When Pa3Sb4 [I-43d] is calculated with r2SCAN+rVV10, the J_s is 0.18 T.
We ran r2SCAN on GaCo4Y [F-43m] and found that its J_s is 0.89 T and its spin polarization at the Fermi level is -52 %. In the lab, GaCo4Y (alloy, P6/mmm) shows a saturation moment per atom of 0.7167 μB (4 K, magnetisation to 9 T).
We ran r2SCAN+rVV10 on Eu4AsSe3 [I4/mmm] and found that its J_s is 1.41 T and its spin polarization at the Fermi level is 100 %.
We ran r2SCAN on NaMgC2O6 [R-3] and found that its J_s is 0.11 T and its spin polarization at the Fermi level is -100 %.
When ZnCo3Fe2 [Cmmm] is calculated with r2SCAN, the J_s is 1.81 T and the spin polarization at the Fermi level is -29 %.
We ran r2SCAN+U on CeBaCl5 [C2/c] and found that its J_s is 0.061 T.
We ran r2SCAN+U on PuCl3 [P63/m] and found that its J_s is 0.57 T.
We ran r2SCAN on Ni2In-type FeMnGe [P6_3/mmc] and found that its J_s is 1.68 T and its spin polarization at the Fermi level is -37 %.
We ran r2SCAN on Ti4CBi2 [Pbam] and found that its J_s is 0.066 T and its spin polarization at the Fermi level is 15 %.
When Ga2CuRh4Fe [P4/mmm] is calculated with r2SCAN, the J_s is 0.54 T and the spin polarization at the Fermi level is -23 %.
When PuLi3N3 [I4/mmm] is calculated with r2SCAN, the J_s is 0.14 T and the spin polarization at the Fermi level is 100 %.
We ran r2SCAN on Sc3CoSi2 [Pnma] and found that its J_s is 0.019 T and its spin polarization at the Fermi level is -16 %.
We ran r2SCAN on Hf2UCa3N6 [C2/m] and found that its J_s is 0.076 T and its spin polarization at the Fermi level is 6 %.
When Pt3Ni [Pmmm] is calculated with r2SCAN, the J_s is 0.42 T and the spin polarization at the Fermi level is -50 %.
We ran r2SCAN on FePd6Cu [P4/mmm] and found that its J_s is 0.53 T and its spin polarization at the Fermi level is -45 %.
When RuNiBa2O6 [R-3m] is calculated with r2SCAN+U, the J_s is 0.35 T and the spin polarization at the Fermi level is 100 %.